Calculated properties

Calculations on CoRhNbO₆ (P4₂nm, #102) with r²SCAN+U yield a volume of 10.3 A^3/atom.
With r²SCAN+rVV10, we obtain for cubic SrF₂(110)/tetragonal MgSiAs₂(101) a work of separation W_sep of 0.817 J/m2, a closest atomic contact across the interface of 1.88 angstrom and an interface dipole potential step ΔV of -1.59 eV.
With r²SCAN+rVV10, we obtain for Ba₄AuGa (P4/mmm, #123) a total magnetic moment per atom of 0.17 μB/atom.
With r²SCAN+U+rVV10, we obtain for MnPdO₄ (C2/m, #12) (at 300 K) a single-grain lattice thermal conductivity κl (a axis, 100 nm grain) of 18 W/(m K), a κL along b in a single 100 nm grain of 87 W/(m K) and a c-axis κph within one 100 nm crystallite of 63 W/(m K).
With r²SCAN, we obtain for La₂NiPd₄Sb₃ (P-4m2, #115) an electronic density of states at the Fermi level N(EF) of 0.57 per eV per atom.
Calculations on a tellurium dopant on an antimony site in half-Heusler TbPtSb (in the growth that favours it most) with r²SCAN with HSE06 band edges (remark: further charges may be stable) yield a charge-state +1 formation energy (EF at the VB maximum) of 0.27 eV and a charge-state 0 formation energy (EF at the VB maximum) of 1.08 eV.
With r²SCAN, we obtain for Sr₂Ge₂S₅ (P2₁/c, #14) an E above hull of 0.0 meV per atom, a cohesive energy of the solid of 4.26 eV/atom and a density of 3.68 g/cm^3.
Calculations on CaPdSn (Pnma) with r²SCAN yield a total magnetic moment per atom of 0.00 μB/atom.
Calculations on CuRh2Al4 (Cmmm) with PET-OMat-S (machine-learned potential) (remark: without LO-TO splitting) yield a maximum zone-center phonon frequency (no LO-TO splitting) of 360 1/cm.
Calculations on TbNi₂B₂C (I4/mmm, #139) with MACE-MPA-0 (machine-learned potential) yield a volume of 10.9 A^3/atom. Experimentally, TbNi2B2C (I4/mmm) has a volume of 10.96 Å³/atom (diffraction).
With r²SCAN, we obtain for CaCu₂SiSe₄ (I-42m, #121) a no of 2.664 and a refractive index nc (E ∥ c) of 2.603.
With r²SCAN, we obtain for LaInO3 (P63/mmc) (at 4 GPa) an a-axis length of 3.804 angstrom, a c-axis lattice parameter of 12.21 angstrom, a density of 6.550 g/cm^3, an average nearest-neighbour interatomic distance of 2.158 angstrom, a minimum first-shell coordination distance d_min of In of 2.061 angstrom and a first-shell In bond distance (max.) of 2.196 angstrom.
Calculations on Ni (R-3m) with HSE yield a computed E_gap of 0.00 eV. Experimentally, Ni (Fm-3m) has a band gap of 0 eV (a metal, no gap).
Calculations on MoCoNi₄ (C2/m, #12) with r²SCAN yield a ρλ product along the least favorable axis of 20.8 ×10⁻¹⁶ Ω m² and a current spin polarisation P of -14 %.
With r²SCAN, we obtain for TiBe (Pm-3m) an elastic shear modulus of 82.9 GPa and an E-modulus of 205 GPa.
Calculations on FeIr₂Ge (Fm-3m, #225) with PBEsol+DMFT yield a largest persistent d-electron local moment in the paramagnet of 2.781 Bohr magnetons and a largest unscreened (instantaneous) d-shell local moment of 2.918 Bohr magnetons.
Calculations on Ag5Pt4Ni (Pmmm) with GGA-PBEsol yield a speed of sound (longitudinal, polycrystalline) of 3.941 km/s, a speed of sound (shear waves, polycrystal) of 1.561 km/s and a Debye temperature from elastic constants of 212.0 K.
With r²SCAN, we obtain for LaPd10Pt2 (Fmmm) an ε2^inter(3 eV) of 13 and an ε2^inter(5 eV) of 5.4.
Calculations on electrons in LiSmGe (P-62m) with HSE yield a thermoelectric power (TEP) at 300 K with doping of 1e+19 per cubic centimetre of -70 μV K⁻¹, a thermoelectric power (TEP) at 300 K with doping of 1e+20 per cubic centimetre of -41 μV K⁻¹ and a thermoelectric power (TEP) at 300 K with doping of 1e+21 per cubic centimetre of -8 μV K⁻¹.
Calculations on NiPt₂Au₉ (C2/m, #12) (+3% biaxial strain in the (001) plane) with GGA-PBEsol yield a wavenumber of the lowest-lying optical phonon at the Brillouin zone centre (negative if imaginary) of 50.41 1/cm.
Calculations on Ca₃ZnGa₃Ge₂ (P-62m, #189) with r²SCAN yield an ε2^inter(0.5 eV) of 12, an ε2^inter(0.75 eV) of 13, an ε2^inter(1 eV) of 30, an ε2^inter(1.25 eV) of 43, an ε2^inter(1.5 eV) of 33 and an ε2^inter(2 eV) of 38.
Calculations on TlBiS₂ (thallium bismuth sulfide) (R-3m, #166) with r²SCAN yield a total magnetic moment per atom of 0.00 μB/atom.
Calculations on Ti₆PdSb₂ (P-62m, #189) with r²SCAN (remark: metallic, and in good metals electrons carry most of the heat) yield a Wiedemann–Franz electronic thermal conductivity at 300 K of 11 W/(m K), a B/G of 2.04, a longitudinal wave speed cL of 5.74 km/s, a sound velocity vT (shear mode) of 3.13 km/s, a Debye-averaged speed of sound of 3.49 km/s, a characteristic Debye temperature Θ of 396 K and a minimum lattice thermal conductivity of 0.97 W/(m K).
With r²SCAN, we obtain for Zr₂B (R-3m, #166) a bulk elastic modulus of 125 GPa.